L21 TiFe$_{2}$Sn | GGA-PBEsol | lowest optical phonon at the zone centre (negative if imaginary): 236.1 cm⁻¹ | mean linear thermal expansion coefficient at 300 K: 8.264 10⁻⁶/K | mean Grüneisen parameter at 300 K: 1.793 | heat capacity at constant pressure at 300 K: 92.40 J/(mol K) | entropy at 298.15 K: 103.92 J/(mol K)
LuAuSn (F-43m) | PET-OMAD-S (machine-learned potential) | lowest optical phonon at the zone centre (negative if imaginary): 126.5 cm⁻¹ | mean linear thermal expansion coefficient at 300 K: 13.26 10⁻⁶/K | mean Grüneisen parameter at 300 K: 2.111 | heat capacity at constant pressure at 300 K: 74.91 J/(mol K) | entropy at 298.15 K: 132.03 J/(mol K)
trigonal ordered Ga$_{0.5}$In$_{0.5}$P (P3m1) | GGA-PBEsol | lowest optical phonon at the zone centre (negative if imaginary): 59.98 cm⁻¹ | mean linear thermal expansion coefficient at 300 K: 4.615 10⁻⁶/K | thermal expansion coefficient across the c axis at 300 K: 4.812 10⁻⁶/K | thermal expansion coefficient along the c axis at 300 K: 4.223 10⁻⁶/K | mean Grüneisen parameter at 300 K: 0.617 | heat capacity at constant pressure at 300 K: 44.70 J/(mol K)
O3-sodium cobalt oxide (NaCoO2) (R$\bar{3}$m) | GGA-PBEsol | lowest optical phonon at the zone centre (negative if imaginary): 198.2 cm⁻¹ | mean linear thermal expansion coefficient at 300 K: 10.01 10⁻⁶/K | thermal expansion coefficient across the c axis at 300 K: 6.852 10⁻⁶/K | thermal expansion coefficient along the c axis at 300 K: 16.33 10⁻⁶/K | mean Grüneisen parameter at 300 K: 1.364 | heat capacity at constant pressure at 300 K: 75.28 J/(mol K) [experiment: linear thermal expansion coefficient = 9.8 10⁻⁶/K (O3-type layered, powder, in the basal plane, 300 K, temperature-dependent synchrotron XRD), linear thermal expansion coefficient = 17.1 10⁻⁶/K (O3-type layered, powder, along c, 300 K, temperature-dependent synchrotron XRD)]
tetragonal TaIrCu$_{2}$ (P4/mmm) | PET-OMAD-S (machine-learned potential) | lowest optical phonon at the zone centre (negative if imaginary): 110.4 cm⁻¹ | mean linear thermal expansion coefficient at 300 K: 17.16 10⁻⁶/K | mean Grüneisen parameter at 300 K: 4.002 | heat capacity at constant pressure at 300 K: 101.60 J/(mol K) | entropy at 298.15 K: 145.96 J/(mol K)
L12 ScPd3 (Pm-3m) | GGA-PBEsol | lowest optical phonon at the zone centre (negative if imaginary): 140.2 cm⁻¹ | mean linear thermal expansion coefficient at 300 K: 11.15 10⁻⁶/K | mean Grüneisen parameter at 300 K: 2.155 | heat capacity at constant pressure at 300 K: 98.80 J/(mol K) | entropy at 298.15 K: 138.76 J/(mol K)
tetragonal MgCd$_{2}$Te$_{3}$ (I$\bar{4}$m2) | GGA-PBEsol | lowest optical phonon at the zone centre (negative if imaginary): 34.81 cm⁻¹ | mean linear thermal expansion coefficient at 300 K: 4.932 10⁻⁶/K | mean Grüneisen parameter at 300 K: 0.497 | heat capacity at constant pressure at 300 K: 144.66 J/(mol K) | entropy at 298.15 K: 267.78 J/(mol K)
scheelite hafnium germanate (HfGeO4) | GGA-PBEsol | lowest optical phonon at the zone centre (negative if imaginary): 142.1 cm⁻¹ | mean linear thermal expansion coefficient at 300 K: 4.365 10⁻⁶/K | mean Grüneisen parameter at 300 K: 1.043 | heat capacity at constant pressure at 300 K: 108.72 J/(mol K) | entropy at 298.15 K: 101.16 J/(mol K)
Heusler ScCu$_{2}$In (Fm$\bar{3}$m) | PET-OMAD-S (machine-learned potential) | lowest optical phonon at the zone centre (negative if imaginary): 118.5 cm⁻¹ | mean linear thermal expansion coefficient at 300 K: 16.67 10⁻⁶/K | mean Grüneisen parameter at 300 K: 2.016 | heat capacity at constant pressure at 300 K: 98.16 J/(mol K) | entropy at 298.15 K: 146.60 J/(mol K)
trigonal ordered Ga$_{0.5}$Al$_{0.5}$P (P3m1) | PET-OMAD-S (machine-learned potential) | lowest optical phonon at the zone centre (negative if imaginary): 82.07 cm⁻¹ | mean linear thermal expansion coefficient at 300 K: 4.168 10⁻⁶/K | thermal expansion coefficient across the c axis at 300 K: 5.322 10⁻⁶/K | thermal expansion coefficient along the c axis at 300 K: 1.859 10⁻⁶/K | mean Grüneisen parameter at 300 K: 0.571 | heat capacity at constant pressure at 300 K: 42.80 J/(mol K)
tetragonal ordered Cd$_{0.5}$Zn$_{0.5}$O (P$\bar{4}$m2) | GGA-PBEsol | lowest optical phonon at the zone centre (negative if imaginary): 48.98 cm⁻¹ | mean linear thermal expansion coefficient at 300 K: 1.839 10⁻⁶/K | mean Grüneisen parameter at 300 K: 0.273 | heat capacity at constant pressure at 300 K: 41.60 J/(mol K) | entropy at 298.15 K: 52.58 J/(mol K)
tetragonal beryllia (BeO) (P4$_{2}$/mnm) | GGA-PBEsol | lowest optical phonon at the zone centre (negative if imaginary): 181.4 cm⁻¹ | heat capacity at constant pressure at 300 K: 26.30 J/(mol K) | entropy at 298.15 K: 14.840 J/(mol K) [experiment: BeO (bromellite, P63mc): standard entropy = 3.37 cal/(mol K) (298 K); BeO (α, P63mc): heat capacity = 6.11 cal/(mol K) (298 K)]